DFT results

formula, space group, case, method, remark, result, observed
Zn7Nb6, "R-3m, rhombohedral", dilute-limit Mn incorporation, r²SCAN, it replaces Zn, solution enthalpy at the solid solubility limit 0.14 eV; change in volume on solute incorporation 1.3 Å³ per solute atom; solute magnetic moment 3.6 μ_B, -
β-Ca2SiO4, "P2_1/c, monoclinic", Al incorporated on the Si sublattice, r2SCAN with HSE06 band edges, -, "zero-phonon line for electron capture in charge state 0 5.19 eV; d_FC (electron capture, initial charge state 0) 1.55 eV; average vibrational quantum for electron capture by a centre of charge 0 67 meV; Huang–Rhys factor S (lower bound, electron capture, q = 0) 23.3; classical barrier for electron capture by multiphonon emission at a center of charge 0 2.13 eV; emission maximum assuming radiative electron capture by a center of charge 0 3.63 eV", -
MoCaNaF6, "P-31c, trigonal", -, r2SCAN+U, -, net magnetic moment μ 0.00 μ_B/atom, -
BPS4, "P-42c, tetragonal", -, rev-vdW-DF2, -, average volume per atom 21.0 Å³/atom, BPS4 (I222): volume 22.15 Å³/atom (diffraction)
Cd0.3125Mg0.6875S/Ge on Ge(110), -, -, HSE06 + SOC, this method failed a lab check: barrier for electrons, conduction band lineup (Ge measured from Cd0.3125Mg0.6875S) -0.116 eV, -
In4Rh5Hf, "P4/mmm, tetragonal", -, r²SCAN, -, ρλ along the worst axis 44.3 ×10⁻¹⁶ Ω m², -
Hf12HgCa7O32, "Cm, monoclinic", -, HSE06, -, calculated electronic band gap 4.69 eV, -
W(100)/1L-WSe2, -, -, r2SCAN+rVV10 with HSE06 band edges, "this method failed a lab check: a barrier's change between two contacts, against spectra", Φ_Bn 0.691 eV; Φ_Bp 1.06 eV, -
Pd/diamond(111) metal-semiconductor junction, -, -, r²SCAN, -, specific interface energy γ_i 3.40 J m⁻², -
P4_2/nmc ZrO2(001) on top of P6_3mc MoN(10-10), -, -, r2SCAN+rVV10, this method missed its lab check, out-of-plane static permittivity of the film's bulk crystal 18.1; bulk ε_∞ of the film material along the surface normal 4.73, -
diamond cubic Si, "Fd-3m, cubic", defect pair of B at a substitutional site and Te at a substitutional site, r²SCAN, -, minimum energy found with respect to the nearest pair for charge +1 and defect–defect distance 3.85 Å 0.16 eV; minimum energy found with respect to the nearest pair for charge +1 and defect–defect distance 4.52 Å 0.33 eV; minimum energy found with respect to the nearest pair for charge +1 and defect–defect distance 5.45 Å 0.38 eV, -
Zn5AgPd6, "Immm, orthorhombic", -, r²SCAN, -, ρλ along the worst axis 17.7 ×10⁻¹⁶ Ω m², -
InSbSe2, R-3m, "(10-11) surface, ending in half a plane of In over Se", r2SCAN+rVV10, -, surface energy per unit area 0.40 J m⁻², -
BiLa4As2, "Cmcm, orthorhombic", -, r2SCAN+rVV10, -, occupied Bi 6p band center relative to the Fermi level -2.32 eV; number of 4s electrons per arsenic atom in filled states 1.4; occupied As 4s band center relative to the Fermi level -10.48 eV; number of 4p electrons per arsenic atom in filled states 3.7; occupied As 4p band center relative to the Fermi level -2.62 eV, -
GaIn2P2As, "I-4m2, tetragonal", "(001) in-plane biaxial strain of +3%, no out-of-plane cell relaxation", PET-MAD-S 1.6+D3(BJ) (machine-learned potential), -, strain energy 18.97 meV per atom; average in-plane stress (tensile positive) 3.913 GPa, -
WPb2CaO6, "C2/m, monoclinic", -, PET-OMat-S (machine-learned potential), -, lowest q = 0 optical phonon frequency ν_opt (minus sign if imaginary) 15.82 cm-1, -